{"compound": "AgMoO₂(AsO₄)", "space_group": "No. 19", "method": "r2SCAN meta-GGA", "total magnetic moment per atom [Bohr magnetons per atom]": 0.0}
{"compound": "Ca21Bi8Br18", "space_group": "Fm-3m", "method": "HSEsol", "total magnetic moment per atom [Bohr magnetons per atom]": 0.0}
{"compound": "EuMg₂Sb₂", "space_group": "No. 164", "observed": "saturation moment per atom = 1.4 μB (trigonal CaAl2Si2-type, single crystal, in a saturating field, 1.8 K, isothermal magnetization up to 5.5 T)", "method": "HSEsol", "remark": "in its own antiferromagnetic order", "total magnetic moment per atom [Bohr magnetons per atom]": 0.0}
{"compound": "Mg₃Co₇B₂", "space_group": "No. 166", "method": "r2SCAN meta-GGA", "total magnetic moment per atom [Bohr magnetons per atom]": 0.0}
{"compound": "Ca₃MgTe₄", "space_group": "No. 139", "method": "r2SCAN+rVV10", "total magnetic moment per atom [Bohr magnetons per atom]": 0.0}
{"compound": "CrPSe3", "space_group": "P-1", "method": "r2SCAN+rVV10", "total magnetic moment per atom [Bohr magnetons per atom]": 0.6}
{"compound": "cubic Laves phase HfCo₂", "method": "BEEF-vdW", "total magnetic moment per atom [Bohr magnetons per atom]": 0.5}
{"compound": "Mg₁₄NbCu", "space_group": "No. 187", "method": "r2SCAN meta-GGA", "total magnetic moment per atom [Bohr magnetons per atom]": 0.0}
{"compound": "MoO₂", "space_group": "No. 160", "method": "r2SCAN+rVV10", "total magnetic moment per atom [Bohr magnetons per atom]": 0.0}
{"compound": "PdTaF6", "space_group": "I4/mmm", "method": "r2SCAN meta-GGA", "total magnetic moment per atom [Bohr magnetons per atom]": 0.1}
{"compound": "CsBaAu₃", "space_group": "No. 51", "method": "r2SCAN meta-GGA", "total magnetic moment per atom [Bohr magnetons per atom]": 0.0}
{"compound": "Ca10Cr4O17(PO4)2", "space_group": "P1", "method": "r2SCAN+U", "remark": "the magnetic order is undecided", "total magnetic moment per atom [Bohr magnetons per atom]": 0.1}
{"compound": "Co₂NiCu", "space_group": "No. 11", "method": "HSE06 hybrid DFT", "remark": "doubtful: the run may have ended in a false, metastable or unconverged electronic or spin state", "total magnetic moment per atom [Bohr magnetons per atom]": 1.2}
{"compound": "Cs₂Hg₂CrBr₄", "space_group": "No. 139", "method": "r2SCAN+rVV10", "total magnetic moment per atom [Bohr magnetons per atom]": 0.0}
{"compound": "Ce₃CuS₆", "space_group": "No. 36", "method": "r2SCAN meta-GGA", "total magnetic moment per atom [Bohr magnetons per atom]": 0.0}
{"compound": "Pb4TiO6", "space_group": "Cc", "method": "r2SCAN meta-GGA", "total magnetic moment per atom [Bohr magnetons per atom]": 0.0}
{"compound": "Np(BF₄)₃", "space_group": "No. 176", "method": "r2SCAN meta-GGA", "total magnetic moment per atom [Bohr magnetons per atom]": 0.0}
{"compound": "Eu6AsO12", "space_group": "R-3", "method": "r2SCAN meta-GGA", "total magnetic moment per atom [Bohr magnetons per atom]": 1.8}
{"compound": "CuZn₂CoS₄", "space_group": "No. 121", "method": "r2SCAN meta-GGA", "total magnetic moment per atom [Bohr magnetons per atom]": 0.2}
{"compound": "Ag₂HgSnSeS₃", "space_group": "No. 8", "method": "r2SCAN+rVV10", "total magnetic moment per atom [Bohr magnetons per atom]": 0.0}
{"compound": "Cu₃In₂GaSe₆", "space_group": "No. 5", "method": "HSE06 hybrid DFT", "total magnetic moment per atom [Bohr magnetons per atom]": 0.0}
{"compound": "MnB₂GeO₆", "space_group": "No. 148", "system": "ferromagnetic order", "method": "r2SCAN+rVV10", "total magnetic moment per atom [Bohr magnetons per atom]": 0.5}
{"compound": "CrIr₂Rh", "space_group": "No. 123", "method": "PBEsol+SOC", "total magnetic moment per atom [Bohr magnetons per atom]": 0.3}
{"compound": "Co2Pt2NiAl", "space_group": "C2/m", "method": "DFT (PBEsol)", "total magnetic moment per atom [Bohr magnetons per atom]": 0.6}
{"compound": "MoCo3", "space_group": "P4/mmm", "method": "DFT (PBEsol)", "total magnetic moment per atom [Bohr magnetons per atom]": 0.9}
{"compound": "NaFeO₂", "space_group": "No. 33", "observed": "NaFeO2 (R-3m): saturation moment per atom = 1.25 μB (in a saturating field, pulsed-field magnetization to 25 T)", "method": "BLYP", "remark": "in its own antiferromagnetic order", "total magnetic moment per atom [Bohr magnetons per atom]": 0.0}
{"compound": "NaAlO2", "space_group": "Pna21", "method": "r2SCAN meta-GGA", "total magnetic moment per atom [Bohr magnetons per atom]": 0.0}
{"compound": "Sm-211 (BaSm₂CuO₅)", "method": "r2SCAN meta-GGA", "remark": "in its own antiferromagnetic order; 4f moments left out", "total magnetic moment per atom [Bohr magnetons per atom]": 0.0}
{"compound": "InOBr", "space_group": "Pmmn", "method": "rev-vdW-DF2", "total magnetic moment per atom [Bohr magnetons per atom]": 0.0}
{"compound": "LaAmZr₂O₇", "space_group": "No. 74", "method": "r2SCAN meta-GGA", "total magnetic moment per atom [Bohr magnetons per atom]": 0.5}